Calculated properties

Crystal; Space group; System; Method; Volume per atom [Å³/atom]; experimental value
Ti3Sn; #221; -; r2SCAN; 18; -
Zr2PdN; #160; -; r2SCAN; 16; -
Li4CaPbP2H2; #38; superlattice period 1 + 1; PBEsol; 15; -
Ba3Rh2MoO9; #194; -; r2SCAN; 14; -
anticotunnite Mg2Si; -; uniaxial strain ε = -0.8% along [001]; PET-OMat-S (machine-learned potential); 20; unstrained Mg2Si (Fm-3m): volume = 21.34 Å³/atom (diffraction)
Na2SrThO4; P2/m; -; r2SCAN; 16; -
Cu2HgTiS4; #121; -; PBEsol; 20; -
VO; #59; -; r²SCAN+U; 10; VO (Fm-3m): volume = 8.74 Å³/atom (diffraction)
Rb3Al2P3; #11; -; r²SCAN+rVV10; 27; -
HfTiMoPd; #99; -; mBEEF; 17; -
YPt3Si2; #12; -; r2SCAN; 17; -
Ba2CuGa3Al4; P-4m2; -; r2SCAN; 22; -
Sn2SbTe; #166; -; rev-vdW-DF2; 30; -
RhPtZnSn; #47; -; MS0; 15; -
Na2Tl2CoF6; #12; -; r²SCAN+U; 16; -
In3Al3P2As4; #156; -; optB88-vdW; 25; -